{"formula": "tetragonal lead titanate", "sg": "P4mm", "case": "pressurized to 8 GPa", "xc": "GGA-PBEsol", "remark": "doubtful", "lattice constant c [Å]": 3.929, "change in volume [%]": -7.019, "experimental value": "PbTiO3 (tetragonal, P4mm) at ambient pressure: a = 3.904, c = 4.151 Å"}
{"formula": "hafnium germanate", "sg": "I4_1/a", "xc": "GGA-PBEsol", "remark": "doubtful", "lattice constant c [Å]": 10.44, "experimental value": "a = 4.862, c = 10.497 Å"}
{"formula": "beryllium", "sg": "P6_3/mmc", "case": "under biaxial strain of +0.75% in the (10-10) plane", "xc": "GGA-PBEsol", "lattice constant c [Å]": 3.591, "density [g/cm³]": 1.886, "mean distance to the nearest neighbour [Å]": 2.219, "shortest distance from Be to its first shell of neighbours [Å]": 2.219, "longest distance from Be to its first shell of neighbours [Å]": 2.270, "strain normal to the (10-10) plane [%]": -0.169, "experimental value": "unstrained Be (hcp, P63/mmc): a = 2.286, c = 3.584 Å; unstrained Be (α, P63/mmc): density = 1.85 g/cm³"}
{"formula": "nitratine (NaNO3)", "sg": "R-3c", "xc": "r²SCAN", "remark": "doubtful", "lattice constant c [Å]": 16.25, "experimental value": "a = 5.07, c = 16.829 Å (soda niter (calcite type), 298 K, X-ray diffraction)"}